monoclinic CaMnInO₄ (space group P2₁, no. 4)
functional: r2SCAN+U+rVV10
ρ_calc: 5.57 g/cm³
formation energy ΔEcp relative to the most competing phases: 38 meV/atom

KLiO (space group C2/c)
functional: DFT (PBE)
formation energy: -1.40 eV atom⁻¹

marcasite iron disulfide, (001) biaxial strain, ε = +2%
functional: DFT (PBE)
lattice parameter a: 4.525 Å
length of lattice vector b: 5.519 Å
c-axis length: 3.358 Å
ρ_calc: 4.751 g/cm³
mean nearest-neighbour (NN) spacing: 2.254 Å
shortest center-to-vertex distance in the S coordination polyhedron: 2.254 Å
measured: FeS2 (marcasite, Pnnm): a = 4.447, b = 5.429, c = 3.385 Å (single crystal, 160 K, Pnnm setting, single-crystal X-ray diffraction, on the paper's own axes); unstrained FeS2 (marcasite, Pnnm): density = 4.89 g/cm³ (from specific gravity)

hexagonal zirconium monoarsenide (space group P6₃/mmc, no. 194)
functional: r2SCAN+rVV10
net spin moment: 0.00 Bohr magnetons per atom

trigonal HgIn₂NbF₆ (space group P-3, no. 147)
functional: r2SCAN+rVV10
volume: 17.4 Å^3/atom

rhombohedral BaSr₂Al₃Si₃H₃ (space group R3, no. 146)
functional: DFT (LDA)
me*: 0.25 m0

trigonal Pt₂ZrS₆ (space group P-31m, no. 162)
functional: r2SCAN+rVV10
ρ_calc: 5.88 g/cm³
formation energy ΔEcp relative to the most competing phases: 104 meV/atom
crystal binding energy relative to isolated atoms: 4.87 eV atom⁻¹

cubic magnesium orthosilicate (space group Fd-3m, no. 227), -1.6% uniaxial strain parallel to [110]
functional: MACE-MPA-0+D3(BJ) (machine-learned potential)
total energy per atom referenced to zero strain: 2.302 meV/atom
stress along the uniaxial loading direction (positive for tension): -4.908 GPa

Y2LuB6 (space group R-3m)
functional: MS2
D(E) averaged from about 0.4 eV below to about 0.4 eV above EF: 0.289 states/eV per atom

cubic NaMn₄O₈ (space group F-43m, no. 216)
functional: DFT (r2SCAN)
formation energy: -1.96 eV atom⁻¹

α-lithium oxide
functional: GLLB-SC
directionally averaged hole effective mass (harmonic mean): 1.051 m0

rhombohedral lithium trifluoroberyllate (space group R3c, no. 161)
functional: r2SCAN+rVV10
frequency of the softest optical mode at the Brillouin-zone center: 54 cm⁻¹
ω_max(Γ) with LO–TO splitting: 968 cm⁻¹

orthorhombic Ga₂AlAs₃ (space group Imm2, no. 44), (001) biaxial strain, ε = +0.8%
functional: HSE06@PBE
theoretical direct band gap: 1.490 eV

monoclinic tin tungstate (space group Cc, no. 9)
functional: hybrid DFT (HSE06)
theoretical smallest direct gap: 3.33 eV
measured: SnWO4 (β, P213): band gap = 2.7 eV (approximate)

tetragonal ZrTi₃N₄ (space group P4/mmm, no. 123)
functional: DFT (r2SCAN)
volume: 10.2 Å^3/atom

tetragonal thallium indium disulfide (space group I4/mcm, no. 140)
functional: HSE06+D3
volume: 24.4 Å^3/atom
measured: TlInS2 (P63/mmc): volume = 23.43 Å³/atom (diffraction)